{"compound": "Hf2Te3", "space_group": "R-3", "system": "(0001) surface", "method": "r²SCAN+rVV10", "surface energy [J/m2]": 0.78}
{"compound": "C21H15BrN2S", "space_group": "P-1, triclinic", "method": "r²SCAN+rVV10", "distance to the next valence band [eV]": 0.01}
{"compound": "V3Pd2Pt3", "space_group": "Immm, orthorhombic", "method": "r2SCAN", "remark": "metallic, and in good metals electrons carry most of the heat", "bulk over shear modulus": 2.09, "longitudinal sound speed [km/s]": 4.89, "transverse sound speed [km/s]": 2.64, "mean sound speed [km/s]": 2.95, "Debye temperature [K]": 360, "minimum lattice thermal conductivity [W/(m K)]": 0.95}
{"compound": "Tl2CeSbS4", "space_group": "Imma, orthorhombic", "method": "r²SCAN+rVV10 shifted to the HSE06 gap", "refractive index at long wavelengths": 3.33, "electronic permittivity": 11.1, "refractive index at 589 nm": 3.83, "birefringence at long wavelengths": 0.201, "birefringence at 589 nm": 0.023, "onset of direct absorption at 1 per μm [eV]": 0.85}
{"compound": "ScP2O7", "space_group": "P21, monoclinic", "method": "HSE06", "sizes of the largest moments within atomic spheres (O) [μB]": 0.21}
{"compound": "sodium metaphosphate", "space_group": "P-1, triclinic", "method": "r²SCAN0", "net moment [μB/atom]": 0.00}
{"compound": "CuAlCr4Te8", "space_group": "F-43m, cubic", "method": "r²SCAN+rVV10", "energy above hull [meV/atom]": 0.0, "cohesive energy [eV/atom]": 3.51, "density [g/cm³]": 6.06, "formation energy with spin-orbit coupling [eV/atom]": -0.433}
{"compound": "YRu3Ni2", "space_group": "P6/mmm", "method": "MS-B86bl", "remark": "doubtful: it includes the strain energy of another functional's geometry", "energy of formation [eV/atom]": -0.08}
{"compound": "Gd2BiO2(101) contact to ZnSiN2(010)", "method": "r²SCAN+rVV10 with HSE06 band edges", "remark": "this method failed a lab check: a barrier's change between two metals on one substrate; 4f levels left out", "electron barrier [eV]": 1.63, "hole barrier [eV]": 3.25}
{"compound": "Cu3WTe4", "space_group": "P-43m, cubic", "method": "r²SCAN+rVV10", "interband ε2 (3 eV)": 9.0, "interband ε2 (5 eV)": 9.9}
{"compound": "Co3TeO8", "space_group": "P1", "method": "r²SCAN+U", "magnetisation [T]": 0.10}
{"compound": "antiperovskite Sc3InN(110) surface", "space_group": "Pm-3m, cubic", "system": "2 Sc termination above ScInN", "method": "r2SCAN", "work function [eV]": 2.91}
{"compound": "ordered Cd0.5Hg0.5Se0.5Te0.5", "space_group": "P3m1, trigonal", "method": "r2SCAN", "volume [Å³/atom]": 32.3}
{"compound": "TiPd5", "space_group": "Cmmm, orthorhombic", "method": "HSE06", "density of states within about 0.2 eV of the Fermi level [states/eV per atom]": 0.271}
{"compound": "RbIrS2", "space_group": "R-3m, rhombohedral", "method": "r2SCAN", "energy of formation [eV/atom]": -0.84}
{"compound": "ordered Mg0.5Zn0.5Se", "space_group": "Cm, monoclinic", "system": "electrons in the conduction band", "method": "HSE06+SOC", "highest power factor over relaxation time (300 K) [×10¹⁰ W/(m K² s)]": 1.7, "highest power factor over relaxation time (600 K) [×10¹⁰ W/(m K² s)]": 4.7, "highest power factor over relaxation time (900 K) [×10¹⁰ W/(m K² s)]": 8.3}
{"compound": "Y3.833Sc2.167WO12", "space_group": "R-3", "system": "random alloy", "method": "HSE06", "theoretical band gap with spin-orbit coupling [eV]": 4.58}
{"compound": "Cu2CdSnSSe3", "space_group": "Cm, monoclinic", "system": "+3% uniaxial deformation along [010]", "method": "r2SCAN", "lowest optical phonon at the zone centre (negative if imaginary) [cm⁻¹]": 50.38}
{"compound": "Ba5(BO3)3F", "space_group": "Pnma, orthorhombic", "system": "r2SCAN-optimized structure", "method": "G₀W₀@r²SCAN", "theoretical least direct gap [eV]": 6.62, "expt.": "optical gap 5.42 eV (orthorhombic, Sr5(BO3)3F type, single crystal, 80 K, optical absorption)"}
{"compound": "CaTiSn(PO4)3", "space_group": "R3c, rhombohedral", "method": "r²SCAN+U", "electron mass (in the ab plane) [m_e]": 0.59, "electron mass (along c) [m_e]": 0.58}
{"compound": "delafossite AgAlO2", "space_group": "R-3m", "system": "+3% shear strain between [0001] and [11-20]", "method": "PET-OMat-S+D3(BJ) (machine-learned potential)", "energy relative to the unstrained cell [meV/atom]": 0.563, "shear stress [GPa]": 0.537}
{"compound": "Cs2Pd2Au", "space_group": "R-3m", "method": "r²SCAN+rVV10", "interband ε2 (3 eV)": 3.2, "interband ε2 (5 eV)": 2.7}
{"compound": "K6CaI8", "space_group": "Fm-3m, cubic", "method": "HSE06", "theoretical band gap [eV]": 5.13}
{"compound": "HfGe", "space_group": "Cmcm, orthorhombic", "method": "r2SCAN", "net moment [μB/atom]": 0.00}